Calculated properties

When CsCl-type ScCu is calculated with vdW-DF-cx, the lattice constant a is 3.217 Å. Experimentally, it has a = 3.256 Å (diffraction). We ran revPBE+D3 on rocksalt europium monoxide and found that its lattice constant a is 5.021 Å. As measured, it has a = 5.144 Å (rock salt, 300 K). When ordered MgSe0.5Te0.5 [P3m1] is calculated with r²SCAN, the lattice constant a is 4.391 Å, the lattice constant c is 7.136 Å, the density is 3.556 g/cm³, the mean distance to the nearest neighbour is 2.631 Å, the shortest distance from Se to its first shell of neighbours is 2.573 Å and the longest distance from Se to its first shell of neighbours is 2.633 Å. We ran r²SCAN on Co1 Fe1 Ga1 Ru1 [F-43m] and found that its lattice constant a is 5.845 Å. When F3 Mo1 O3 Rb3 [R3] is calculated with HSE06, the lattice constant a is 6.503 Å, the lattice constant c is 15.91 Å, the density is 3.910 g/cm³ and the mean distance to the nearest neighbour is 2.173 Å. We ran r2SCAN+D3(BJ) on sulfur [P2_1/c] (biaxially strained by -2.4% in the (100) plane) and found that its lattice constant a is 9.934 Å, its lattice constant b is 7.513 Å, its lattice constant c is 9.102 Å, its density is 2.239 g/cm³, its mean distance to the nearest neighbour is 2.002 Å and its shortest distance from S to its first shell of neighbours is 1.974 Å. As measured, S (P21/c) has a = 9.68, b = 7.641, c = 9.409 Å (163 K, X-ray structure analysis, on the paper's own axes). As measured, unstrained S (monoclinic, P21/c) has a density of 2 g/cm³ (298 K). When C1 Sc2 Sr4 [I4_1/amd] (at 1.5 GPa) is calculated with r²SCAN, the lattice constant a is 5.423 Å, the lattice constant c is 32.97 Å, the density is 3.100 g/cm³, the mean distance to the nearest neighbour is 2.822 Å, the shortest distance from C to its first shell of neighbours is 2.613 Å and the longest distance from C to its first shell of neighbours is 2.719 Å. We ran r²SCAN on Ti6CN3 [P21/m] and found that its lattice constant a is 8.859 Å, its lattice constant b is 2.979 Å, its lattice constant c is 9.364 Å, its density is 5.088 g/cm³, its mean distance to the nearest neighbour is 2.077 Å and its β of the conventional cell is 115.7 °. When an O(P) center (site 2 of 6) in B5 Ga1 P6 [P3m1] (5.56% O substitution) is calculated with r²SCAN, the lattice constant a is 3.214 Å, the lattice constant c is 16.84 Å, the mean distance from the doped site to its 3 nearest neighbours is 1.646 Å and the change in volume per atom is -2.724 %. We ran r²SCAN on CoCu6Al7 [P2/m] and found that its lattice constant a is 6.565 Å, its lattice constant b is 2.898 Å, its lattice constant c is 9.409 Å, its density is 5.908 g/cm³, its mean distance to the nearest neighbour is 2.512 Å and its β of the conventional cell is 98.91 °. When Ga1 Ni1 Zn1 [P4_2/mmc] is calculated with r²SCAN, the lattice constant a is 4.134 Å, the lattice constant c is 5.175 Å, the density is 7.279 g/cm³, the mean distance to the nearest neighbour is 2.438 Å and the mean distance from Zn to its 10 nearest neighbours is 2.662 Å. We ran r²SCAN on Hf1 Mn1 Si2 Zr1 [C2/m] and found that its lattice constant a is 9.841 Å, its lattice constant b is 3.890 Å, its lattice constant c is 9.488 Å, its density is 7.918 g/cm³, its mean distance to the nearest neighbour is 2.466 Å and its β of the conventional cell is 118.4 °. We ran r2SCAN+rVV10 on Pb2Sn6Se7S [Cm] (+2% biaxial strain in the (010) plane) and found that its lattice constant a is 12.94 Å, its lattice constant b is 8.380 Å, its lattice constant c is 8.797 Å, its density is 6.399 g/cm³, its mean distance to the nearest neighbour is 2.725 Å and its shortest distance from Se to its first shell of neighbours is 2.692 Å. We ran BEEF-vdW on monazite-type strontium selenate and found that its lattice constant a is 7.023 Å, its lattice constant b is 7.530 Å, its lattice constant c is 8.830 Å and its cell angle β is 126.66 degrees. When SrSeO4 (P21/c) is measured, b = 7.34 Å (single crystal, single-crystal X-ray diffraction, on the paper's own axes). When Ge3 Ni1 Pt2 Ti3 [P3m1] is calculated with r²SCAN, the lattice constant a is 4.132 Å and the lattice constant c is 10.14 Å. When Nb substituting for Ti in AlB2-type TiB2 [P6/mmm] (4.17% Nb) is calculated with r²SCAN, the lattice constant a is 3.029 Å, the lattice constant c is 3.225 Å, the mean distance from the doped site to its 12 nearest neighbours is 2.402 Å and the change in volume per atom is 0.355 %. When Ca3Sc2HfAs6 [C2/m] is calculated with r²SCAN, the lattice constant a is 6.882 Å, the lattice constant b is 11.92 Å and the lattice constant c is 7.148 Å. We ran r²SCAN on Fe1 Pt5 [P-62m] and found that its lattice constant a is 4.793 Å and its lattice constant c is 4.518 Å. When Ga1 Se4 Zr2 [P2/m] is calculated with PBEsol, the lattice constant a is 6.384 Å, the lattice constant b is 3.681 Å, the lattice constant c is 7.463 Å, the density is 5.379 g/cm³, the mean distance to the nearest neighbour is 2.720 Å and the mean distance from Se to its 4 nearest neighbours is 2.758 Å. We ran HSE06+D3 on Mo1 Se4 Te2 W2 [P3m1] and found that its lattice constant a is 3.334 Å, its lattice constant c is 20.88 Å, its density is 8.550 g/cm³, its mean distance to the nearest neighbour is 2.576 Å, its shortest distance from Mo to its first shell of neighbours is 2.672 Å and its longest distance from Mo to its first shell of neighbours is 2.672 Å. We ran revPBE+D3 on rutile-type osmium dioxide and found that its lattice constant a is 4.487 Å and its lattice constant c is 3.200 Å. Experiment gives it a = 4.52, c = 3.2 Å (C4 (rutile) type). We ran OFR2 on B2 RuAl [Pm-3m] and found that its lattice constant a is 2.977 Å. Experiment gives it a = 2.992 Å (quoted from Fleischer et al.). We ran r2SCANh on wurtzite-derived Zn2PN3 and found that its lattice constant a is 9.322 Å, its lattice constant b is 5.441 Å and its lattice constant c is 4.915 Å. Experiment gives it a = 9.418, b = 5.44, c = 4.948 Å (powder X-ray diffraction, on the paper's own axes). When Hf1 Ir1 Rh2 [P4/mmm] is calculated with r²SCAN, the lattice constant a is 3.924 Å and the lattice constant c is 3.926 Å.